| formula | symmetry | system | theory | remark | result | measured |
|---|---|---|---|---|---|---|
| NbCo$_3$P$_2$ | P2$_1$/m, No. 11 | - | r2SCAN+rVV10 | - | largest atomic moment 1.30 μB; magnetisation 0.00 T; size of the spin polarisation at Fermi level 0.00 %; lead of parallel spins over the best other order -47 meV per magnetic atom | - |
| SrPdSi | P2$_1$3, No. 198 | - | r2SCAN | - | wavelength (dip in reflectance) 720 nm; reflectance (dip in reflectance) 47 % | - |
| Bi$_2$PdO$_4$ | P4/ncc, No. 130 | (111) face, terminated by a half layer of Bi over O, O, BiPdO, O, a half layer of Bi and O | r2SCAN | - | surface energy 0.65 J/m² | - |
| Mg$_2$SiS$_4$ | P-3m1, No. 164 | - | PBEsol | - | hole mass (harmonic mean over directions) 2.438 m_e | - |
| HfSSe | P3m1 | +1% biaxial strain in the (0001) plane | r2SCAN+D3(BJ) | - | strain normal to the (0001) plane -0.450 % | - |
| Zn2Ge3O8 | C2/m | - | rigid-ion Morse (force field) | - | volume 10.4 Å³ per atom | Zn2Ge3O8 (P4332): volume 10.65 Å³/atom (diffraction) |
| InAl3P2Sb2 | Cm | +2.25% shear strain between [010] and [001] | HSE06 | - | mean distance to the nearest neighbour 2.475 Å; shortest distance from Sb to its first shell of neighbours 2.600 Å; longest distance from Sb to its first shell of neighbours 2.755 Å | - |
| AcFe$_3$(BO$_3$)$_4$ | R32, No. 155 | - | HSE06 | - | theoretical least direct gap 3.66 eV; theoretical band gap with spin-orbit coupling 3.63 eV | - |
| Ba$_2$AcRhO$_6$ | C2/m, No. 12 | - | r2SCAN | - | field gradient Vzz (Ba) -3.09 ×10²¹ V/m²; field gradient's asymmetry (Ba) 0.49; quadrupole coupling size (Ba) 17.6 MHz; highest NQR line (Ba) 9.17 MHz; field gradient Vzz (Rh) 11.2 ×10²¹ V/m²; field gradient's asymmetry (Rh) 0.23 | - |
| ordered Cu$_3$Ta$_{0.5}$Nb$_{0.5}$Te$_4$ | P-4m2, No. 115 | 300 K | r2SCAN+rVV10 | - | lattice thermal conductivity within one 100 nm grain (a) 2.5 W/(m K); lattice thermal conductivity within one 100 nm grain (b) 2.5 W/(m K); lattice thermal conductivity within one 100 nm grain (c) 2.6 W/(m K) | - |
| sodium metaborate (NaBO$_2$) | R-3c, No. 167 | - | r2SCAN | - | volume 10.7 Å³ per atom | volume 11.08 Å³/atom (diffraction) |
| Cs$_2$AuCl | Cmcm, No. 63 | - | r2SCAN | - | volume 42.1 Å³ per atom | - |
| AgZn$_2$AlSe$_4$ | I-42m, No. 121 | (001) face, terminated by a half layer of Zn over 2 Se, from the bulk band edges | HSE06 | - | surface electron affinity 3.83 eV | - |
| C$_{16}$H$_{17}$ClN$_4$OS | P-1, No. 2 | - | HSE06 | - | theoretical least direct gap 4.03 eV; theoretical band gap with spin-orbit coupling 3.93 eV | - |
| Rb$_2$Ge$_2$S$_5$ | C2/c, No. 15 | - | r2SCAN+rVV10 | - | electron density of states mass 0.81 m_e; effective density of conduction states at 300 K 1.8e+19 per cm³; distance to the next conduction band 0.01 eV; hole mass 3.5 m_e; hole density of states mass 6.1 m_e; effective density of valence states at 300 K 3.7e+20 per cm³ | - |
| CoBiO | R-3m, No. 166 | - | SevenNet-0 (machine-learned potential) | - | bulk modulus 32 GPa | - |
| Ca$_2$Mg$_3$Ir$_2$ | C2/m, No. 12 | - | r2SCAN | - | colour CIELAB (L*) 79; colour CIELAB (a*) 2; colour CIELAB (b*) 6; colour CIELAB (C*) 6 | - |
| ScMgZn$_{11}$ | C2/m, No. 12 | - | r2SCAN | - | theoretical band gap 0.00 eV | - |
| CaZr(SO4)3 | R3c | interstitial H | DD-RSH-CAM | - | transition level above valence band (+1/-1) 6.54 eV; transition level below conduction band (+1/-1) 2.55 eV | - |
| amorphous (SrO)$_{0.48}$(SiO$_2$)$_{0.35}$(MgO)$_{0.17}$ | - | - | HSE06 | a learned potential made the glass | theoretical gap with tail states 4.973 eV | - |
| Nb3SeBr6Cl | P3m1 | - | r2SCAN+rVV10 | - | field gradient Vzz (Cl) -5.74 ×10²¹ V/m²; field gradient's asymmetry (Cl) 0.00; quadrupole coupling size (Cl) 11.3 MHz; highest NQR line (Cl) 5.67 MHz | - |
| Sr6CuRu2O12 | C2/m | - | r2SCAN | - | mean on site force constant (Sr) 108 N/m; mean on site force constant (Cu) 185 N/m; mean on site force constant (Ru) 575 N/m; mean on site force constant (O) 161 N/m | - |
| BeZnSeTe | Ima2, No. 46 | - | r2SCAN | - | electron effective mass 0.23 electron masses | - |
| eta-carbide Mo$_6$Ni$_6$C | - | - | r2SCAN | - | shear modulus 130 GPa; Young's modulus 339 GPa; Poisson ratio 0.30; density 9.84 g/cm³; hydrostatic bulk modulus 282 GPa; universal anisotropy index 0.03 | - |
| chalcopyrite In$_{0.5}$Ga$_{0.5}$P | I-42d, No. 122 | substitutional Mg on the In site (Mg$_{\mathrm{In}}$) | DD-RSH-CAM | - | transition level above valence band (0/-1) 0.04 eV; transition level below conduction band (0/-1) 1.99 eV | - |
| Mg$_5$Ni$_3$O$_8$ | I4/mmm, No. 139 | - | r2SCAN, Reuss's bound at 300 K | - | Reuss bulk modulus at 300 K by r2SCAN 175.3 GPa | - |
| TmOsB$_4$ | Pbam, No. 55 | (100) face, terminated by B (out of TmOsB) over B, TmOs (out of TmOsB) and B | r2SCAN | - | tensile surface stress averaged over directions 1.6 N/m | - |
| RbLaIn$_2$Br$_6$ | R3, No. 146 | - | r2SCAN+rVV10 shifted to the HSE06 gap | - | refractive index at 589 nm (across c) 2.01; refractive index at 589 nm (along c) 1.98 | - |
| K2PdF3Cl | Amm2 | - | vdW-DF | - | theoretical widest gap near the Fermi level 2.317 eV; theoretical gap between filled and empty levels 1.271 eV | - |
| PdGeSeS$_2$ | C2/m, No. 12 | hole carriers | HSE06+SOC | - | Seebeck coefficient at 600 K (doping 1e+18 per cm³) 601 μV/K; Seebeck coefficient at 600 K (doping 1e+19 per cm³) 403 μV/K; Seebeck coefficient at 600 K (doping 1e+20 per cm³) 213 μV/K; Seebeck coefficient at 600 K (doping 1e+21 per cm³) 83 μV/K | - |
| BiMn2PaO8 | I-4m2 | - | HSE06 | - | theoretical band gap 1.99 eV | - |
| PdUSe$_3$ | Pnma, No. 62 | - | r2SCAN | - | shear modulus 27.8 GPa; Young's modulus 73.4 GPa; Poisson ratio 0.32; density 8.52 g/cm³; hydrostatic bulk modulus 65.6 GPa; universal anisotropy index 0.61 | - |